Simulation summary

Calculations on BiScO4 in P2/c with r2SCAN shifted to the HSE06 gap yield a n(589 nm) at 37° from c of 2.27, a RI at 589 nm (along b) of 2.33 and a refractive index n at 38° from [100] (λ = 589 nm) of 2.41. Calculations on amorphous In0.92Mg0.08O1.46 with r2SCAN+rVV10 (remark: a learned potential made the glass) yield a specific heat capacity in the harmonic approximation at 500 K of 0.428 J/(g K) and a specific heat capacity in the harmonic approximation at 600 K of 0.440 J/(g K). With HSE06, we obtain for MgNi2O3 in P-3m1 a calculated minimum direct energy gap of 5.13 eV. Calculations on Y12Ni6Ag in Im-3 with r²SCAN yield an electric field gradient Vzz at Y of -3.60 ×10²¹ V/m², an electric field gradient Vzz at Ni of 5.91 ×10²¹ V/m², a η of the EFG at Ni of 0.92, a magnitude of the Ni quadrupole coupling constant of 23.2 MHz and a highest Ni NQR frequency of 13.1 MHz. Calculations on Mo2O3 in R-3c with HSE06 yield a bulk modulus K at the HSE06 level of 312 GPa, a shear modulus calculated with the HSE06 hybrid functional of 187 GPa and a Young's modulus calculated with HSE06 of 467 GPa. With HSE06, we obtain for Ba1 Cu1 Sn1 in Imm2 (in the unit cell of BaAgSn) a mean density of states in a window of roughly ±0.2 eV centred on EF of 0.143 states/eV per atom. Calculations on electrons in Ca5Al2P6 in Pbam with r2SCAN with spin–orbit coupling (remark: The undoped crystal's own electrons and holes change the coefficient by 10 μV/K or more up to 10¹⁹ per cm³ at 900 K, and the second set's often at heavier doping and lower temperature too. Those values hang on the gap, and on giving electrons and holes the same relaxation time. r2SCAN usually makes a gap too narrow. HSE06 gives these bands a gap of 1.19 eV) yield a maximum S²σ/τ at 300 K of 7.3 ×10¹⁰ W/(m K² s), a maximum S²σ/τ at 600 K of 16 ×10¹⁰ W/(m K² s) and a maximum S²σ/τ at 900 K of 21 ×10¹⁰ W/(m K² s). With r2SCAN+rVV10, we obtain for Br4 Rb1 S1 Ta1 in C2 an electron mass 7° off the c-axis of 0.65 m₀, a me* (7° from a*) of 2.8 m₀ and an electron effective mass me* along the b direction of 5.4 m₀. Calculations on P2 Re1 V1 in P-3m1 with PBEsol yield an orientation-averaged ρλ product of 10.74 10⁻¹⁶ Ω m², a bulk resistivity × MFP, basal plane of 11.21 10⁻¹⁶ Ω m², a ρλ along the c-axis of 9.908 10⁻¹⁶ Ω m², a Poisson's ratio (Hill) of 0.240, a longitudinal sound velocity vl (polycrystalline) of 6.717 km s⁻¹ and a shear sound speed (polycrystalline) of 3.929 km s⁻¹. With r2SCAN with HSE06 band edges, we obtain for C on O's site in Au2O3 in Fdd2 (site 16b at 0.02 0.33 0.13) (remark: further charges may be stable) a number of unpaired spins in charge state 0 of 0.00 and a number of unpaired spins in charge state -1 of 1. Calculations on Rb3NaOs2O8 in P-3m1 with r²SCAN yield an atomization energy per atom with SOC of 4.48 eV/atom. Calculations on Ni3 Rh1 Si4 in Pm with r²SCAN (remark: metallic, and in good metals electrons carry most of the heat) yield a κel at 300 K from the Wiedemann–Franz relation of 20 W m⁻¹ K⁻¹, a B/G of 2.22, a longitudinal elastic wave velocity (vl) of 6.80 km s⁻¹, a shear sound velocity of 3.61 km s⁻¹, a vm of 4.03 km s⁻¹, a characteristic Debye temperature Θ of 518 K and a glass limit of κ_lat of 1.5 W m⁻¹ K⁻¹. With r2SCAN+rVV10, we obtain for C12H12Cl2CoN2 in P-1 an elastic constant C44 of 6.8 GPa, an elastic constant C55 of 6.8 GPa, an elastic constant C66 of 7.2 GPa, an elastic constant C14 of 2.5 GPa, an elastic constant C15 of 0.8 GPa and an elastic constant C16 of -2.2 GPa. Calculations on As1 Hf4 N2 Sn1 in P-6m2 with OFR2 yield a ΔEf of -1.30 eV/atom. With r²SCAN, we obtain for As1 Cu1 Hf1 Si1 in P4/nmm a thermal pressure coefficient along the a axis at 300 K of 4.5 MPa/K, a ∂Pb/∂T at constant strain at 300 K of 4.5 MPa/K and a c-axis thermal pressure coefficient at 300 K of 4.0 MPa/K. Calculations on Sr2Ga in C2/m with r2SCAN+rVV10 (remark: metallic, and in good metals electrons carry most of the heat) yield a B/G of 1.57, a longitudinal elastic wave velocity (vl) of 3.28 km s⁻¹, a shear sound velocity of 1.92 km s⁻¹, a vm of 2.13 km s⁻¹, a characteristic Debye temperature Θ of 186 K and a glass limit of κ_lat of 0.34 W m⁻¹ K⁻¹. With PBEsol, we obtain for the In1 Zr5(100) surface in Cmmm (4.4-Å-thick slab) a mean density of states in a window of roughly ±0.2 eV centred on EF of 1.411 states/eV per atom. With r2SCAN with spin–orbit coupling, we obtain for p-type transport in Ag1 Al1 Ge1 O4 in I-4 a S at carrier concentration 1e+18 cm⁻³ and T = 900 K of 845 μV/K, a S at carrier concentration 1e+19 cm⁻³ and T = 900 K of 647 μV/K, a S at carrier concentration 1e+20 cm⁻³ and T = 900 K of 448 μV/K and a S at carrier concentration 1e+21 cm⁻³ and T = 900 K of 247 μV/K. With r²SCAN, we obtain for C1 N1 S2 Zr4 in P-3m1 a density of states at the Fermi energy of 0.37 per eV per atom. Calculations on Ga1 Li1 O8 S2 in C2/m with r²SCAN yield a magnitude of the Ga quadrupole coupling constant of 12.7 MHz, a highest Ga NQR frequency of 6.54 MHz, an electric field gradient Vzz at S of -3.12 ×10²¹ V/m², a η of the EFG at S of 0.34, a magnitude of the S quadrupole coupling constant of 5.24 MHz and a highest S NQR frequency of 2.67 MHz. Calculations on O6 Sr1 Ta2 in Pnma with PBE0 yield a mean atomic volume of 13.2 A^3/atom. In experiments on it, the volume is 13.12 Å³/atom (diffraction). Calculations on hexagonal Hf5Al3N(10-11) on rhombohedral Pd20Te7(11-20) with r2SCAN+rVV10 yield an ideal work of separation of 3.72 J/m^2, a shortest interfacial contact distance of 2.20 Å and a contact potential difference Φ(Hf5Al3N) − Φ(Pd20Te7) of -0.945 eV. Calculations on P63/mmc Ti3Al(0001) on Cmce Ga(001) with r2SCAN+rVV10 yield an ideal work of separation of 3.03 J/m^2, a shortest interfacial contact distance of 2.54 Å and a contact potential difference Φ(Ti3Al) − Φ(Ga) of 0.08 eV. With r2SCAN+U, we obtain for F6 Ni1 Os1 in R-3 a density of states effective mass for electrons of 14 m₀, a Nc at 300 K of 1.4e+21 cm⁻³, a separation between the lowest conduction band and the next one of the same spin of 0.01 eV, a mh* of 11 m₀, a valence band DOS mass of 17 m₀ and a VB effective density of states at 300 K of 1.7e+21 cm⁻³. Calculations on Ca3Pt7B2 in R-3m with r²SCAN yield an absorptive part of the interband relative permittivity at 3 eV of 9.9 and an absorptive part of the interband relative permittivity at 5 eV of 5.7. Calculations on an AlSb/In0.5Al0.5As0.625Sb0.375 heterostructure, (001) orientation, at the in-plane lattice constant of InAs with HSE06 with spin–orbit coupling yield an electron barrier from AlSb into In0.5Al0.5As0.625Sb0.375 of -0.579 eV, a hole barrier from AlSb into In0.5Al0.5As0.625Sb0.375 of 0.153 eV, a calculated energy gap of AlSb of 1.419 eV and a calculated energy gap of In0.5Al0.5As0.625Sb0.375 of 0.993 eV. With r2SCAN+rVV10, we obtain for hexagonal MgB2(10-10) on trigonal Pd3P2S8(0001) a shortest interfacial contact distance of 1.98 Å and an interface dipole of -1.26 eV. Calculations on Ag2 S4 Sr1 V1 in I222 with r²SCAN (remark: metallic, and in good metals electrons carry most of the heat) yield a B/G of 3.06, a longitudinal elastic wave velocity (vl) of 3.99 km s⁻¹, a shear sound velocity of 1.90 km s⁻¹, a vm of 2.14 km s⁻¹, a characteristic Debye temperature Θ of 227 K and a glass limit of κ_lat of 0.55 W m⁻¹ K⁻¹. With r²SCAN, we obtain for In1 La1 Pd1 Pt1 in R3m a number of electrons in occupied 5d states per Pt atom of 9.0, a DOS-weighted average of E − EF over occupied Pt 5d states of -3.27 eV, a number of electrons in occupied 5s states per In atom of 1.2, a DOS-weighted average of E − EF over occupied In 5s states of -6.24 eV, a number of electrons in occupied 5p states per In atom of 2.0 and a DOS-weighted average of E − EF over occupied In 5p states of -3.03 eV. With r²SCAN, we obtain for spinel CuInSnS4 in Imma (at a temperature of 600 K) a median MFP of heat-carrying phonons of 37 nm, a median velocity of the phonons responsible for heat conduction of 2.6 km s⁻¹ and a median heat-carrier lifetime of 11 ps. With r²SCAN, we obtain for Ba1 O3 in Aea2 a √⟨u_a²⟩ of Ba at 298 K of 0.119 Å, a root mean square displacement (RMSD) of Ba along the crystallographic b axis at 298 K of 0.108 Å, a root-mean-square displacement of barium along the c axis at 298 K of 0.111 Å, a √⟨u_a²⟩ of O at 298 K of 0.138 Å, a root mean square displacement (RMSD) of O along the crystallographic b axis at 298 K of 0.141 Å and a root-mean-square displacement of oxygen along the c axis at 298 K of 0.138 Å. Calculations on Cr3 F12 Mg1 Tl2 in R-3m with r2SCAN+U yield a Fermi-level DOS including spin-orbit effects of 0.24 per eV per atom.